[r²SCAN] orthorhombic Sn3ZnY4 (Pmm2): net spin moment with SOC = 0.65 μB per formula unit
[HSE06 + spin-orbit coupling] rhombohedral TiBi3Ag3S8 (R-3m): intrinsic a-axis thermopower at 600 K = 549 μV K⁻¹, intrinsic a-axis thermopower at 900 K = 421 μV K⁻¹, thermopower S (undoped, c direction, 600 K) = 569 μV K⁻¹, thermopower S (undoped, c direction, 900 K) = 431 μV K⁻¹
[HSE06] 2H-NiBaO3 (P63/mmc), -2% biaxial strain parallel to (11-20): calculated min. direct gap = 3.216 eV, strain energy = 8.263 meV atom⁻¹, average of the two in-plane principal stresses (tension taken as positive) = -4.917 GPa
[r²SCAN+rVV10 with HSE06 band edges] hexagonal MnTe (0001) with a trigonal Ge2Sb2Te5 (0001) overlayer: valence band offset ΔE_v (positive if lower in the substrate) = 0.65 eV, conduction band offset ΔE_c (positive if lower in the substrate) = -0.09 eV
[GGA-PBEsol] orthorhombic Zn3BeS2Se2 (Cmm2), -1% biaxial strain parallel to (001) (remark: without LO-TO splitting): highest optical phonon frequency at Γ = 493 1/cm
[evGW0@r²SCAN] orthorhombic BN (Fmm2), [100]–[010] shear strain: +4.5%: calculated min. direct gap = 6.624 eV [measured: BN (hexagonal (layered), P63/mmc): smallest direct gap 6.42 eV (film, 300 K, photocurrent excitation spectroscopy)]
[r²SCAN+U] monoclinic Ni2Ag4F9 (C2/c): partial DOS of Ag 4d states at E_F per eV and Ag atom = 1.20, partial DOS of Ni 3d states at E_F per eV and Ni atom = 0.071, partial DOS of F 2p states at E_F per eV and F atom = 0.23
[r²SCAN] rhombohedral CuPdRu2Sc4 (R-3m): Cu 3d electron count per atom (filled states) = 9.7, DOS-weighted average of E − E_F over occupied Cu 3d states = -3.44 eV
[PBEsol+DMFT] tetragonal NiAl2 (I41/amd): max. long-lived d moment (PM state) = 0.035 μB, max. d-shell μ_inst = 0.934 μB, m*/m_band = 1.081
[SevenNet-0 (machine-learned potential)] MgInAsSe (R3m): elastic stiffness c44 = 15.42 GPa, Hill-averaged Poisson ratio = 0.311, polycrystalline longitudinal sound velocity = 3.896 km s⁻¹, polycrystalline transverse sound velocity = 2.040 km s⁻¹, θ_D^el = 222.6 K
[r²SCAN] tetragonal In5Ag3Ba2 (P-4m2): volume-normalised absorption cross-section of a small spherical particle in water over 400–700 nm = 19 μm²/μm³, volume-normalised absorption cross-section of a small spherical particle in water over 700–1350 nm = 5.2 μm²/μm³
[r²SCAN+rVV10] monoclinic Ti2CrTe6 (C2/m): calculated band-gap energy = 0.0 eV
[r²SCAN + spin-orbit coupling] monoclinic ZrMnSe4 (C2/m): total spin magnetisation (μ₀M_spin) = 0.25 T
[HSE06 + spin-orbit coupling] AlxGa1−xAs (x = 0.5)/GaAs heterojunction on a (001) GaAs substrate: conduction band offset ΔE_c (positive if lower in the first layer) = -0.361 eV, valence band offset ΔE_v (positive if lower in the second layer) = -0.291 eV, calculated band gap E_g of the first layer = 1.956 eV, calculated band gap E_g of the second layer = 1.304 eV [measured: the interface of GaAs with Al0.5Ga0.5As: valence band offset 0.21 eV (in size, optical)]
[r²SCAN] hexagonal InIrSm (P-62m): spectral position of the reflectivity minimum = 580 nm, dip reflectance = 47 %
[r²SCAN+rVV10] orthorhombic ZnCs2Br4(100) surface (Pnma), terminated by Br over Cs: calculated surface bandgap E_g = 4.23 eV
[r²SCAN] orthorhombic NpNiBaS3 (Cmcm): magnitude of m_s(Ni) with SOC = 0.37 μB, magnitude of m_s(Np) with SOC = 2.99 μB, net spin moment with SOC = 2.87 μB per formula unit
[r²SCAN+rVV10] CuTeSeCl (P21/c): Cu-projected mean phonon frequency = 123 1/cm, Te-projected mean phonon frequency = 113 1/cm, Se-projected mean phonon frequency = 145 1/cm, Cl-projected mean phonon frequency = 162 1/cm
[r²SCAN] triclinic SnGaIn6 (P-1): partial DOS of In 5s states at E_F per eV and In atom = 0.10, partial DOS of In 5p states at E_F per eV and In atom = 0.29, partial DOS of Ga 4s states at E_F per eV and Ga atom = 0.086, partial DOS of Ga 4p states at E_F per eV and Ga atom = 0.34, partial DOS of Sn 5s states at E_F per eV and Sn atom = 0.072, partial DOS of Sn 5p states at E_F per eV and Sn atom = 0.43
[r²SCAN] trigonal RhCaAsO6 (P-31c): O 2p electron count per atom (filled states) = 4.9, DOS-weighted average of E − E_F over occupied O 2p states = -3.56 eV
[r²SCAN] cubic NbZrBa2O6(110) surface (Fm-3m): specific surface energy = 1.4 J/m²
[r²SCAN with HSE06 band edges] rhombohedral PbBaF6 (R-3), S at the F position (remark: further charges may be stable): spectral width of the emission at T = 300 K (h⁺ capture, initial q = -1) = 0.71 eV
[B1WC] Sc4Te3Se3 (C2): calculated band-gap energy = 1.4 eV
[r²SCAN+rVV10] monoclinic SnWTe4 (Cm): density of electronic states g(E) within roughly 0.2 eV on either side of the Fermi level = 0.482 states/eV per atom
[PET-OMAD-S (machine-learned potential)] tetragonal BiPd6Ca (P4/mmm), Ti at the Ca position, 1/4 substitution: substitution energy E_sub = -0.8 eV
[r²SCAN] LaMg4Ag2 (Cmmm): shear modulus = 19.3 GPa, elastic modulus (E) = 51.4 GPa, Poisson ratio (ν) = 0.33, mass density = 4.54 g/cm^3, incompressibility K = 50.4 GPa, universal anisotropy factor A_U = 1.6
[r²SCAN+U+rVV10] Cs2WCl4F2 (C2/m): electron effective mass along a = 14 mₑ, b-axis electron effective mass = 37 mₑ
[r²SCAN] orthorhombic Ru5CrTi6 (Immm): Curie temperature = 298 K, magnetic ordering temperature in the mean-field approximation = 369 K, T_CW = 369 K, magnon bandwidth W = 200 meV
[r²SCAN+rVV10] face-centered cubic Ag (111)/rhombohedral Sb2Te2Se (0001) (remark: this method failed a lab check: work of separation): work of separation W_sep = 0.76 J/m²
[r²SCAN + spin-orbit coupling] monoclinic SnBa2SbP (P21/m) (remark: The undoped crystal's own electrons and holes change the coefficient by 10 μV/K or more up to 10¹⁹ per cm³ at 300 K, up to 10²⁰ at 600 K and up to 10²⁰ at 900 K, and the second set's often at heavier doping and lower temperature too. Those values, of which some even have their sign reversed, hang on the gap, and on giving electrons and holes the same relaxation time. r2SCAN usually makes a gap too narrow. HSE06 gives these bands a gap of 0.23 eV): thermoelectric power of the undoped crystal at 300 K = -107 μV K⁻¹, thermoelectric power of the undoped crystal at 600 K = -86 μV K⁻¹, thermoelectric power of the undoped crystal at 900 K = -86 μV K⁻¹
[PBEsol+DMFT at 600 K with a fixed double counting] trigonal Al2Co3Fe (P-3m1), double counting: fixed, bands: pbesol, kelvin: 600: magnetic-ion contribution to the states at the poorer edge of the DMFT gap (0 if there is no gap or a wide band sets it) = 0.00 %, mean persistent Fe moment (DMFT) = 2.53 μB
[r²SCAN] trigonal Al12Cu7Sr2 (P-3): Fermi-level density of states = 0.30 per eV per atom